First-principles data

Task: estimate the HSE06 result for InRhF6 [R-3].
Answer: calculated Eg^dir 3.842 eV, directionally averaged hole effective mass (harmonic mean) 4.700 m_0, Hill shear modulus 28.13 GPa, polycrystalline Young's modulus (Hill) 64.06 GPa, elastic stiffness c11 57.77 GPa and elastic stiffness c12 -6.37 GPa

As measured, unstrained Li3TaO4 (C2/c) has a smallest direct gap of 4.85 eV (diffuse reflectance).
Q: What does DD-RSH-CAM give for beta-Li3TaO4 [C2/c] (uniaxial strain ε = +2% along [001])?
A: The calculated Eg^dir is 7.825 eV.

Q: What does GFN1-xTB (tight binding) give for Zr3S3Se2Te [Cm] (-1.5% biaxial strain in the (001) plane) (remark: doubtful: the gap is so narrow that the bands may be crossed or inverted)?
A: The calculated Eg^dir is 0.136 eV.

Task: estimate the HSE06 result for Cs2TlGaSe6 [Cm].
Answer: calculated Eg^dir 0.785 eV and directionally averaged hole effective mass (harmonic mean) 0.984 m_0

Task: estimate the r2SCAN result for antifluorite Mg2C.
Answer: calculated Eg^dir 1.982 eV

Q: What does HSE06 give for CaV2O5 [Pmmn]?
A: The calculated Eg^dir is 3.262 eV and the largest local spin magnetic moment μ_spin is 0.997 Bohr magnetons.

Q: What does HSE06 give for MgIn2Se2Te2 [P1]?
A: The calculated Eg^dir is 1.926 eV.

Measurements on unstrained Nb2O5 (orthorhombic, Pbam) find a band gap of 3.5 eV.
Task: estimate the HSE06 result for Nb2O5 [C2/m] (strained +1.12% in shear between [100] and [010]).
Answer: calculated Eg^dir 4.284 eV, directionally averaged hole effective mass (harmonic mean) 1.180 m_0, energy relative to the unstrained structure 0.259 meV/atom and shear stress 0.429 GPa

Q: What does PBEsol+U give for Ga3VO7 [R3m] ((11-20) plane strained biaxially by -1%)?
A: The calculated Eg^dir is 3.533 eV.

In experiments on ZnSe (sphalerite, F-43m), the band gap is 2.58 eV (at Γ).
Task: estimate the HSE06 result for 4H-ZnSe (initial space group P63mc, form 2).
Answer: calculated Eg^dir 2.449 eV

Q: What does DD-RSH-CAM give for SeOF2 [Pca2_1]?
A: The calculated Eg^dir is 8.163 eV.

Q: What does r²SCAN+D3(BJ) give for CsRbSe2 [Pmc21]?
A: The calculated Eg^dir is 1.660 eV.